r²SCAN run on Y2RuRhGa (space group Imm2) finished: bulk elastic modulus = 117 GPa
r2SCAN with HSE06 band edges run on CdMo gate on HfO2 (remark: a learned potential made the glass; doubtful) finished: hole injection barrier = 4.053 eV
r²SCAN run on AgIn5Te8 (space group P-42m) finished: n (E ⊥ c) = 3.053, refractive index for light polarized along the c axis = 3.066
r²SCAN run on Sc3CoPt2 (space group Cmmm) finished: formation enthalpy = -1.01 eV/atom
PET-OMat-S (machine-learned potential) run on GaZn2AgSe4 (space group I-42m) finished: atomic volume = 24.7 A^3/atom
r2SCAN+U+rVV10 run on clinopyroxene ZnSiO3 (space group C2/c), no spin finished: atomic volume = 10.9 A^3/atom [experiment: ZnSiO3 (C2/c): volume = 11.05 Å³/atom (diffraction)]
r²SCAN run on Pt3FeTi (space group C2/c) finished: intraband plasma frequency = 3.83 eV, root-mean-square Fermi velocity = 3.55 ×10⁵ m/s, ρλ = 13.7 ×10⁻¹⁶ Ω m², ħω_p,min = 2.78 eV, largest principal plasma frequency = 4.55 eV, product of resistivity and electron mean free path along the most favourable axis = 10.9 ×10⁻¹⁶ Ω m²
r2SCAN+SOC run on Pt2AgSe3 (space group P-3m1) (remark: The undoped crystal's own electrons and holes change the coefficient by 10 μV/K or more up to 10¹⁹ per cm³ at 300 K, up to 10²⁰ at 600 K and up to 10²¹ at 900 K, and the second set's often at heavier doping and lower temperature too. Those values, of which some even have their sign reversed, hang on the gap, and on giving electrons and holes the same relaxation time. r2SCAN usually makes a gap too narrow. HSE06 gives these bands a gap of 0.55 eV) finished: thermopower of the undoped material at 300 K assuming DOS-proportional scattering = -397 μV/K, thermopower of the undoped material at 600 K assuming DOS-proportional scattering = -233 μV/K, thermopower of the undoped material at 900 K assuming DOS-proportional scattering = -187 μV/K
r²SCAN run on FeRh2Sb (space group I4/mmm) finished: modulus of rigidity (G) = 72 GPa, tensile modulus = 193 GPa
r²SCAN run on Ir4Ni3Mo2 (space group C2/m) finished: g(E_F) = 0.97 per eV per atom
r²SCAN run on (101)-oriented Ir2SrGe2 surface (space group I4/mmm), top layer half a plane of Sr, then Ir finished: Sr surface-atom displacement along the outward normal, referenced to the slab center = -0.09 Å
r²SCAN run on NiPt2Co3Fe2 (space group I-4m2) finished: formation enthalpy = -0.17 eV/atom
r²SCAN run on cubic perovskite PaBaO3 finished: magnitude of m_s(Pa) with SOC = 0.68 μB
r²SCAN run on BaTiTeO6 (space group P312) (remark: signs depend on the cell's orientation) finished: 22 component of the linear electro-optic tensor r = -4.13 pm/V, 41 component of the linear electro-optic tensor r = 0.81 pm/V
r2SCAN+rVV10 run on γ-MoCuO4, nitrogen substitutional on oxygen (N_O) (site 6 of 12), 1 out of 24 (remark: doubtful: it includes the strain energy of another functional's geometry) finished: substitution energy = 4.21 eV
HSE run on Al7BN8 (space group Cm), Al 2p3/2 finished: BE relative to the VBM = 70.83 eV
r2SCAN+rVV10 run on InCa2S3 (space group P-3m1) finished: total magnetic moment per atom = 0.00 Bohr magnetons per atom
r²SCAN run on YSbO2S (space group P2_1/m) finished: V_zz(S) = -1.28 ×10²¹ V/m², asymmetry parameter of the electric field gradient at S = 0.48, magnitude of the S quadrupole coupling constant = 2.15 MHz, frequency of the uppermost S NQR line = 1.12 MHz
r²SCAN run on SnAu2La2Si (space group P3m1) finished: electron occupation of the 5d subshell per lanthanum atom = 2.0, occupied La 5d band centre relative to E_F = -2.75 eV, electron occupation of the 4f subshell per lanthanum atom = 0.2, occupied La 4f band centre relative to E_F = -1.98 eV, electron occupation of the 5d subshell per gold atom = 9.5, occupied Au 5d band centre relative to E_F = -5.27 eV
rev-vdW-DF2 run on Ga2In2TeSe2S (space group Pm) finished: electron effective mass = 0.10 m₀
r²SCAN run on MgLi2GeS2Se2 (space group C2) (remark: doubtful) finished: electron effective mass = 0.55 m₀
r²SCAN run on RuLi2F6 (space group P4_2/mnm) finished: site-averaged Ru spin moment (incl. induced contributions) = 2 μB
r²SCAN run on (100)-oriented TlPd5As surface (space group P4/mmm), top layer Pd3As, then Pd2Tl finished: WF = 4.89 eV
r²SCAN run on SnTi2CaO6 (space group Amm2) (remark: with spin-orbit coupling) finished: E_hull (compound itself excluded from the hull) = 41 meV atom⁻¹
HSE run on Cd4OS3 (space group Pmn21) finished: ε_∞ = 5.13, RI = 2.26, Δn = 0.030, below-gap reflectance = 0.150, α_e = 25.1 Å³ per formula unit
HSE06+BSE run on HfLi2Cl6 (space group R-3) finished: binding energy E_bind of the lowest momentum-direct exciton = 1.987 eV, optical gap (lowest bright exciton) = 3.937 eV, 589 nm refractive index with excitonic contributions included = 1.901
r2SCAN+U+rVV10 shifted to the HSE06 gap run on V2O5H2 (space group C2/m) finished: refractive index n (λ → ∞) = 2.23, ε_∞ = 4.96, index of refraction n for 589 nm light = 2.38, birefringence in the long-wavelength limit = 0.458, birefringence at 589 nm = 0.557, direct absorption edge (α = 1 μm⁻¹) = 2.64 eV
r2SCAN+SOC run on BiAgBaSe3 (space group P2_1/m), negative charge carriers (e⁻) (remark: The undoped crystal's own electrons and holes change the coefficient by 10 μV/K or more up to 10¹⁸ per cm³ at 600 K and up to 10¹⁹ at 900 K, and the second set's often at heavier doping and lower temperature too. Those values hang on the gap, and on giving electrons and holes the same relaxation time. r2SCAN usually makes a gap too narrow. HSE06 gives these bands a gap of 1.00 eV) finished: absolute Seebeck coefficient S(T = 900 K) at doping level N = 1e+18 cm⁻³ = -276 μV/K, absolute Seebeck coefficient S(T = 900 K) at doping level N = 1e+19 cm⁻³ = -334 μV/K, absolute Seebeck coefficient S(T = 900 K) at doping level N = 1e+20 cm⁻³ = -174 μV/K, absolute Seebeck coefficient S(T = 900 K) at doping level N = 1e+21 cm⁻³ = -33 μV/K
r²SCAN run on Rh3VGe2 (space group Imma) finished: g(E_F) = 0.34 per eV per atom
r²SCAN run on Sn2In3Mg8 (space group Cmmm) finished: interband imaginary permittivity ε″ at 3 eV = 17, interband imaginary permittivity ε″ at 5 eV = 2.4
r²SCAN run on WCa2O5 (space group C2), absolute temperature 600 K finished: phonon thermal conductivity (κ_ph) = 2.7 W m-1 K-1, isotopically pure κ_ph = 2.7 W m-1 K-1, lattice thermal conductivity at a grain size of 100 nm = 2.2 W m-1 K-1, lattice thermal diffusivity = 1.0 mm²/s, constant-volume heat capacity = 2.55 MJ/(m³ K), heat-capacity-weighted anharmonic linewidth-to-frequency ratio in percent = 5.1
r²SCAN run on Zn2Ag2Sc (space group Cm) finished: electron occupation of the 3d subshell per scandium atom = 2.2, occupied Sc 3d band centre relative to E_F = -1.92 eV, electron occupation of the 4d subshell per silver atom = 9.8, occupied Ag 4d band centre relative to E_F = -5.33 eV, electron occupation of the 3d subshell per zinc atom = 10, occupied Zn 3d band centre relative to E_F = -7.66 eV